Computed values

compound	symmetry	case	method	calculated VBM–CBM gap [eV]	expt.
CuBr3	R-3m	-	B3LYP	0.78	-
TaAu5	C2/m	(110) surface, film 11.1 angstroms in thickness	PBEsol	0.00	-
WSeTe	Pmmn	sheet, 2 layers	LDA	0.98	-
Sr2CuO2Cl2	I4/mmm	-	HSE06+D3	2.79	optical gap = 2.0 eV (roughly, at the peak of the charge-transfer exciton, at an unstated temperature, from the optical absorption spectrum)
Ca7V3N9	P21/m	-	HSE06	1.23	-
LaIr2GaSn	P4/nmm	-	HSE06	0.00	-
W2O2Cl5F	C2/m	-	HSE06	0.00	-
Ba5GeSb2	Pnma	-	HSE06	0.88	-
ZrMo4	-	(100) film, about 7 Å thick ({210} on the underlying cubic axes), with Nb for the outermost Mo	HSE12s+SOC	0.00	-
Ba4CaCu3O9	Pm-3n	-	r2SCAN	0.00	-
CaTa2O6	Pmc21	-	HSE06	4.57	CaTa2O6 (phase not stated): band gap = 4.0 eV
FrInTe2	P63/mmc	-	HSE06	1.09	-
tetragonal SrHfO3	I4/mcm	+3% biaxial strain in the (001) plane	DD-RSH-CAM	6.84	unstrained SrHfO3 (cubic perovskite, Pm-3m): band gap = 6.1 eV
Cu2CdGeTe4	C2	-	SOGGA11	0.00	-
Y2SiO4Te	Pbcm	-	r2SCAN	2.33	-
Co3PdTe8	C2/m	uniaxial ε_[010] = +1.6%, ε_⊥ = 0	WC	0.00	-
Tl2GaPaF8	I-4m2	-	HSE06	4.33	-
Hf2SnO	Fdd2	pressurized to 8 GPa	HSE06	0.00	-
Sr3Al3Ge2NbO14	P321	-	MS-B86bl	4.14	-
AgZn2Ga	P4/mmm	(110) surface, film 9.6 angstroms in thickness	PBEsol	0.00	-
RuIrF6	R-3	-	HSE06	2.46	-
Hg3Ga3Te2SeI3	P31m	-	PBEsol+D4	0.76	-
Cs2Zn3GeP4	C222	-	HSE06	0.73	-
La8SiSb5	I-4	-	r2SCAN+rVV10	0.00	-